By experiment, one obtains for SmHSO5 (P21/c, 32 atoms per cell, 100 K, diffraction) a volume of the unit cell of 354.6 Å³. Measurements on Zn2SiO4 (willemite, R-3, hexagonal axes, Z = 18) yield a volume of the unit cell of 1576 Å³. Measurements on Ag3O (P-31m, 8 atoms per cell) yield a volume of the unit cell of 121.3 Å³. By experiment, one obtains for U2Pd2In (tetragonal U3Si2-type, P4/mbm, 10 atoms per cell, single crystal, diffraction) a volume of the unit cell of 218.8 Å³. By experiment, one obtains for ThNCl (PbFCl type, P4/nmm, 6 atoms per cell) a volume of the unit cell of 115.7 Å³. Measurements on ThRhAl (P-62m, Z = 3) yield a volume of the unit cell of 184.1 Å³. Measurements on InCuS2 (I-42d, Z = 4, diffraction) yield a volume of the unit cell of 339.2 Å³. Measurements on FeS2 (pyrite, Pa-3, Z = 4) yield a volume of the unit cell of 157.8 Å³. By experiment, one obtains for SmMo6Se8 (rhombohedral, R-3, 45 atoms per cell, hexagonal axes) a volume of the unit cell of 914.1 Å³. By experiment, one obtains for Mo6Fe7 (D8_5, R-3m, hexagonal axes, 39 atoms per cell) a volume of the unit cell of 503.5 Å³. By experiment, one obtains for K3LiSiO4 (P21/c, 72 atoms per cell, diffraction) a volume of the unit cell of 1109 Å³. Measurements on Cr2Al (C11b, I4/mmm, Z = 2) yield a volume of the unit cell of 78.1 Å³.